DFT results

Task: estimate the r2SCAN result for palladium ditelluride in P-3m1, #164.
Answer: average volume per atom 25.1 A^3/atom
Measurements on it find a volume of 23.90 Å³/atom (113 K, diffraction).

Q: What does r2SCAN give for Y2(CO3)2(SO4) in C2/c?
A: The average volume per atom is 11.9 A^3/atom.

Q: What does r2SCAN give for Fe<sub>6</sub>CN<sub>2</sub> in C2/m, #12?
A: The average volume per atom is 10.0 A^3/atom.

Task: estimate the r²SCAN+rVV10 result for Hf<sub>3</sub>Mo in Fm-3m, #225.
Answer: average volume per atom 19.7 A^3/atom

Task: estimate the r²SCAN+rVV10 result for Li<sub>2</sub>BaSrBi<sub>2</sub> in P-6m2, #187.
Answer: average volume per atom 31.0 A^3/atom

Task: estimate the PBE result for diyttrium carbide in R-3m, #166.
Answer: average volume per atom 23.0 A^3/atom
When it is measured, the volume is 22.71 Å³/atom (diffraction).

Q: What does CHGNet 0.3.0 (machine-learned potential) give for hcp Mg in P63/mmc?
A: The average volume per atom is 22.8 A^3/atom.
Experimentally, it has a volume of 23.24 Å³/atom (diffraction).

Q: What does r2SCAN give for EuNi<sub>4</sub>Au in F-43m, #216?
A: The average volume per atom is 14.3 A^3/atom.

Task: estimate the r²SCAN+rVV10 result for Cs<sub>2</sub>NaPtH<sub>5</sub> in P4/mmm, #123.
Answer: average volume per atom 18.4 A^3/atom

Task: estimate the r2SCAN result for CuIrF<sub>7</sub> in C2/m, #12.
Answer: average volume per atom 15.8 A^3/atom

Q: What does r2SCAN give for Mg4HgIn in Amm2?
A: The average volume per atom is 21.6 A^3/atom.

Q: What does r2SCAN give for Gd<sub>3</sub>AgGa<sub>5</sub> in P-62m, #189?
A: The average volume per atom is 21.0 A^3/atom.

Task: estimate the PET-OMAD-S (machine-learned potential) result for Sc<sub>3</sub>AlN<sub>4</sub> in Imm2, #44.
Answer: average volume per atom 12.3 A^3/atom

Task: estimate the r2SCAN result for ScHf<sub>2</sub>TiN<sub>5</sub> in Cm, #8.
Answer: average volume per atom 12.7 A^3/atom

Task: estimate the r²SCAN+rVV10 result for ZnTlP in P6<sub>3</sub>/mmc, #194.
Answer: average volume per atom 23.0 A^3/atom

Task: estimate the r2SCAN result for K<sub>2</sub>Zn<sub>2</sub>SbP in Pmm2, #25.
Answer: average volume per atom 27.9 A^3/atom

Q: What does PBEsol give for UON in R-3m, #166?
A: The average volume per atom is 12.2 A^3/atom.

Task: estimate the r²SCAN+D4 result for MoPSe2 in P-3m1.
Answer: average volume per atom 20.8 A^3/atom

Q: What does vdW-DF-cx give for LiTi<sub>2</sub>S<sub>4</sub> in P-3m1, #164?
A: The average volume per atom is 16.7 A^3/atom.

Task: estimate the PBE result for CsAuO<sub>2</sub> in Cmcm, #63.
Answer: average volume per atom 26.0 A^3/atom

Q: What does PET-OMAD-S (machine-learned potential) give for VZrTi<sub>2</sub>N<sub>2</sub> in Amm2, #38?
A: The average volume per atom is 12.5 A^3/atom.

Q: What does PBE0 give for Ba<sub>2</sub>Mg(CO<sub>3</sub>)<sub>2</sub>(C<sub>2</sub>O<sub>4</sub>) in P-1, #2?
A: The average volume per atom is 13.0 A^3/atom.

Task: estimate the r2SCAN result for antiperovskite Ti<sub>3</sub>InN.
Answer: average volume per atom 14.8 A^3/atom

Task: estimate the r2SCAN result for Li<sub>2</sub>SiN<sub>2</sub> in I-42d, #122.
Answer: average volume per atom 9.2 A^3/atom